PbInPuCl₆ in No. 163 was studied in r2SCAN+U, where its calculated smallest direct gap equals 2.01 eV and its calculated E_gap with SO coupling equals 1.84 eV.
Within r2SCAN+rVV10, YbBr₂ (ytterbium(II) bromide) in No. 61 is found to have a calculated smallest direct gap of 1.09 eV and a calculated E_gap with SO coupling of 0.57 eV.
Cs₂AgVS₄ in No. 70 (geometry: r2SCAN-rVV10) was studied in G0W0 from r2SCAN, where its calculated smallest direct gap equals 3.05 eV.
Within HSE, Tl₂Se₂O₅ in No. 1 is found to have a calculated smallest direct gap of 4.38 eV, a calculated E_gap with SO coupling of 4.23 eV and a calculated SOC-corrected minimum direct gap of 4.34 eV.
Within HSE, Sr₃Co₂WO₉ in No. 12 is found to have a calculated smallest direct gap of 2.58 eV and a calculated E_gap with SO coupling of 2.27 eV.
BaSrMgP₂ in No. 36 was studied in GW (G0W0 from r2SCAN), where its calculated smallest direct gap equals 2.18 eV, its spectral weight of the quasiparticle peak at the VBM equals 0.75, its QP weight at the CBM equals 0.79, its calculated E_gap with SO coupling equals 1.98 eV and its calculated SOC-corrected minimum direct gap equals 2.18 eV.
RbLuTe₂ in No. 194 was studied in HSE, where its calculated smallest direct gap equals 2.93 eV, its calculated E_gap with SO coupling equals 1.71 eV and its calculated SOC-corrected minimum direct gap equals 2.58 eV.
Within r2SCAN+rVV10, SrSbF₅ in No. 57 is found to have a calculated smallest direct gap of 5.44 eV.
Within HSE, Ca₂CuWO₆ in No. 14 is found to have a calculated smallest direct gap of 3.37 eV and a calculated E_gap with SO coupling of 2.87 eV.
Within r2SCAN+rVV10, LiSiTe2 in P-1 is found to have a calculated smallest direct gap of 1.29 eV and a calculated E_gap with SO coupling of 1.17 eV.
Within HSE, Cu₂HgSnTe₂Se₂ in No. 5 is found to have a calculated smallest direct gap of 0.37 eV.
RbK₃Zn₂Pb₂ in No. 6 was studied in HSE, where its calculated smallest direct gap equals 0.79 eV, its calculated E_gap with SO coupling equals 0.52 eV and its calculated SOC-corrected minimum direct gap equals 0.88 eV.
demicheleite-(Br) (bismuth sulfobromide) in No. 62 was studied in r2SCAN0, where its calculated smallest direct gap equals 3.74 eV. As measured, BiSBr (Pnma) has a smallest direct gap of 2.25 eV (nanostructure, optical absorption).
Within HSE, C₈H₂₀AlN₃ in No. 2 is found to have a calculated smallest direct gap of 5.57 eV and a calculated E_gap with SO coupling of 5.51 eV.
Within HSE, Ge₂Si₂O₇ in No. 15 is found to have a calculated smallest direct gap of 6.17 eV and a calculated E_gap with SO coupling of 6.04 eV.
Within HSE, CsAgLaBr₆ in No. 5 is found to have a calculated smallest direct gap of 1.32 eV.